First-principles data

MgIrAl (space group P-62m)
functional: r2SCAN meta-GGA
unscreened intraband plasma energy: 4.75 eV
lowest of the three principal unscreened plasma energies: 4.57 eV
energy of the lowest-lying plasmon: 17.97 eV
plasmonic figure of merit −ε′/ε″ at 633 nm: 0.16
absorptance averaged over the solar spectrum in the opaque limit: 35 %
visible light transmittance of a 10 nm film: 20 %

Pd$_{5}$Pt$_{4}$In$_{4}$ (space group I4/m)
functional: r2SCAN meta-GGA
interband ε$_{2}$ at 3 eV: 9.9
interband ε$_{2}$ at 5 eV: 6.9

IrAs$_{3}$ (space group Im-3)
functional: HSEsol
cell length a: 8.421 Å
measured: a = 8.469 Å (skutterudite, 298 K)

ordered Hf$_{0.5}$Ti$_{0.5}$V$_{2}$ (space group F-43m)
functional: r2SCAN meta-GGA
interband ε$_{2}$ at 3 eV: 20
interband ε$_{2}$ at 5 eV: 10

NbAsSe (space group Immm)
functional: DFT (PBEsol)
mean atomic volume: 18 Å^3/atom

FeSi4As4 (space group P1)
functional: r2SCAN meta-GGA
remark: signs depend on the cell's orientation
SHG tensor component d$_{13}$: 20.8 pm/V
SHG tensor component d$_{11}$: -15.9 pm/V
SHG tensor component d$_{22}$: -10.4 pm/V
SHG tensor component d$_{14}$: -9.96 pm/V
SHG tensor component d$_{33}$: -9.48 pm/V
SHG tensor component d$_{16}$: -8.05 pm/V

Ti$_{5}$Mn$_{4}$Pd (space group P4/mmm)
functional: r2SCAN meta-GGA
elastic stiffness constant C$_{11}$: 258 GPa
elastic stiffness constant C$_{12}$: 53.7 GPa
elastic stiffness constant C$_{13}$: 65.5 GPa
elastic stiffness constant C$_{33}$: 240 GPa
elastic stiffness constant C$_{44}$: 57.1 GPa
elastic stiffness constant C$_{66}$: 64.1 GPa

Ni$_{5}$Cu$_{3}$ (space group Cmmm)
functional: HSE12s
remark: doubtful
mean atomic volume: 12 Å^3/atom

KYS$_{2}$ (space group P6$_{3}$/mmc)
functional: TASK
calculated direct band gap: 4.318 eV

Cu3Sn (space group Cmcm)
functional: r2SCAN meta-GGA
bulk modulus B$_{0}$: 125 GPa
measured: bulk modulus = 113.8 GPa (by the pulse-echo method)

AgInOS (space group P21/c), on the lattice of AgGaOS
functional: DFT (PBEsol)
m$_{e}$*: 0.43 m₀

ordered Sn$_{0.8}$Ge$_{0.2}$Se (space group I4), electrons
functional: r2SCAN + SOC
remark: The undoped crystal's own electrons and holes change the coefficient by 10 μV/K or more up to 10¹⁹ per cm³ at 600 K and up to 10²⁰ at 900 K, and the second set's often at heavier doping and lower temperature too. Those values hang on the gap, and on giving electrons and holes the same relaxation time. r2SCAN usually makes a gap too narrow. HSE06 gives these bands a gap of 0.34 eV
thermopower at 900 K for a doping level of 1e+18 cm⁻³: -8 μV/K
thermopower at 900 K for a doping level of 1e+19 cm⁻³: -79 μV/K
thermopower at 900 K for a doping level of 1e+20 cm⁻³: -194 μV/K
thermopower at 900 K for a doping level of 1e+21 cm⁻³: -89 μV/K